Computed values

compound; symmetry; case; method; remark; result; observed
Ba3BP3O12; Ibca; gap: HSE06, wavelength: 589, thickness: 500; an independent-particle absorption spectrum (r²SCAN, shifted to HSE06's gap); -; "calculated energy of the absorption threshold above the fundamental gap 0.71 eV; real part of the complex refractive index at 589 nm 1.64; Δn at 589 nm 0.022"; -
CdBeS₂; Pmc2₁; 300 K; DFT-r2SCAN; -; "percentage ratio of third-order to harmonic forces under classical thermal sampling 19; percentage share of four-phonon interactions in the scattering of heat-conducting phonons 10; coherence contribution to lattice thermal conductivity in percent 1"; -
V₇Cu; Im-3m; -; PET-OMAD-S (machine-learned potential); -; "polycrystalline shear modulus in the Voigt-Reuss-Hill approximation 40.40 GPa; Hill-averaged Young's modulus 112.3 GPa; elastic stiffness coefficient c11 227.1 GPa; elastic stiffness coefficient c12 141.5 GPa; elastic stiffness coefficient c44 38.87 GPa; isotropic Poisson ratio (VRH) 0.390"; -
Zr2Ir3Ge; R-3m; -; DFT-r2SCAN; -; "Vzz at the Zr nucleus 1.56 ×10²¹ V/m²; quadrupole asymmetry parameter for zirconium 0.00; absolute value of eQV_zz/h at the zirconium nucleus 6.65 MHz; highest-frequency Zr NQR line 1.99 MHz; Vzz at the Ge nucleus -4.61 ×10²¹ V/m²; quadrupole asymmetry parameter for germanium 0.00"; -
MgGa2Se4; I-4; -; r²SCAN+rVV10; -; "crystal density 4.53 g cm⁻³; energy relative to competing phases -8 meV per atom; energy of cohesion 3.59 eV per atom"; -
C₁₀H₁₀FNO₃S; P-1; -; r²SCAN+rVV10; -; conduction-band effective mass 6.50 m0; -
TiSn₃O₈; Cmmm; -; DFT-r2SCAN; -; K0 214 GPa; -
Sr₄Al₆MoO₁₆; I-4m2; -; DFT-r2SCAN; signs depend on the cell's orientation; second-order non-linear optical coefficient d31 0.69 pm/V; -
Hf₆NiGe₂; P-62m; uniaxially strained by +1% along [0001], zero transverse strain; DFT-HSE06; -; calculated energy band gap 0.00 eV; -
Y2Sc2O; P4/mmm; -; DFT-r2SCAN; -; "Vzz at the Y nucleus -2.46 ×10²¹ V/m²; quadrupole asymmetry parameter for yttrium 0.82; Vzz at the O nucleus -3.09 ×10²¹ V/m²; quadrupole asymmetry parameter for oxygen 0.00; absolute value of eQV_zz/h at the oxygen nucleus 1.91 MHz; highest-frequency O NQR line 0.574 MHz"; -
Cu₆Au₃Ge; P2₁/m; -; DFT-r2SCAN; -; density of states at the Fermi energy including spin-orbit interaction 0.29 per eV per atom; -
Y₆PSe₂S₃; C2/m; -; DFT-r2SCAN; -; "lightness (L*) 74; a* coordinate in CIELAB color space 10; b* 60; chroma in the CIE L*a*b* colour space 61"; -
Pr₂Ni₂Cd; P4/mbm; -; DFT-r2SCAN; -; "reflectance at 450 nm 59 %; reflectance at 550 nm 62 %; reflectance at 633 nm 60 %; reflectance at 650 nm 59 %"; -
Cs4HfSeS3; P-43n; -; r²SCAN+rVV10; -; K0 20 GPa; -
Ba₅AcS₆; C2/m; -; r²SCAN+rVV10; -; "Re(ε) at 633 nm 3.2; imaginary part of the dielectric function at 633 nm 0.10"; -
CsRbIn₂Pb₂; P4mm; -; DFT-r2SCAN; -; K0 15 GPa; -
tetragonal spinel ZnMn₂O₄; -; -; r²SCAN+U; -; K0 157 GPa; bulk modulus = 197 GPa (powder, high-pressure X-ray diffraction)
Tl₂Te; P-3m1; -; HSE06+D3; -; net magnetic moment μ 0.00 μB per atom; -
RbLuZnSe3; Cmcm; -; r²SCAN+rVV10 shifted to the HSE06 gap; -; "refractive index n (λ → ∞) 2.31; electronic part of the relative permittivity (εel) 5.33; real part of the complex refractive index at 589 nm 2.43; Δn(λ → ∞) 0.124; Δn at 589 nm 0.153; Abbe number 14"; -
BiMoO4; Pnc2; -; r²SCAN+U; -; "shear modulus of elasticity 42.7 GPa; elastic modulus (E) 114 GPa; Poisson's ratio 0.33; crystal density 7.78 g cm⁻³; bulk modulus 105 GPa; universal anisotropy 1.3"; -
CdHg₃Te₄; I-42m; -; WC; -; calculated energy band gap 0.00 eV; -
Y₄Ag₃Zn; P4/mmm; -1% (001) biaxial strain; DFT-r2SCAN; -; strain component in the direction normal to (001) 1.203 %; -
ZnTiN₂; Pna2₁; -; DFT-PBEsol; -; conduction-band effective mass 0.90 m0; -
Sr₆SbP₃; P2₁/m; -; r²SCAN and r²SCAN+rVV10; -; largest ωLO among the polar modes 277 cm-1; -